DFT results

r2SCAN run on Ca2Pt3Sn (No. 166) finished: atomic volume = 20 Å^3/atom
PBEsol run on CdHgZn4Se6 (No. 156) finished: atomic volume = 24 Å^3/atom
r²SCAN+rVV10 run on HgCdTeS (I212121) finished: atomic volume = 30 Å^3/atom
PBEsol run on MgCd2WO6 (No. 146) finished: atomic volume = 12 Å^3/atom
r2SCAN run on FrZnBP2O8 (No. 2) finished: atomic volume = 15 Å^3/atom
SevenNet-0 (machine-learned potential) run on Ca2PdPt5Al4 (No. 65) finished: atomic volume = 18 Å^3/atom
r2SCAN run on Tl8HfMo6O24 (No. 12) finished: atomic volume = 18 Å^3/atom
r2SCAN run on Zr25Pd3Ge12 (No. 193) finished: atomic volume = 20 Å^3/atom
r2SCAN run on TiWMnFe (No. 216) finished: atomic volume = 13 Å^3/atom
r²SCAN+D3(BJ) run on Ruddlesden-Popper Ba2ZrO4 finished: atomic volume = 17 Å^3/atom; vs expt.: volume = 17.16 Å³/atom (diffraction)
HSE06+D3 run on SnS2 (No. 14) finished: atomic volume = 29 Å^3/atom
r2SCAN run on Mg6InSn (No. 123) finished: atomic volume = 22 Å^3/atom
LDA run on Ta2WMoN4 (No. 156), at a pressure of 4 GPa finished: atomic volume = 10 Å^3/atom
r²SCAN+rVV10 run on Ca2CoIr (No. 160) finished: atomic volume = 26 Å^3/atom
PBEsol run on Na3AuO (No. 221), +2% (001) biaxial strain finished: atomic volume = 19 Å^3/atom
PET-OMAD-S (machine-learned potential) run on Ta6W5Nb (No. 71), -1.5% (001) biaxial strain finished: atomic volume = 17 Å^3/atom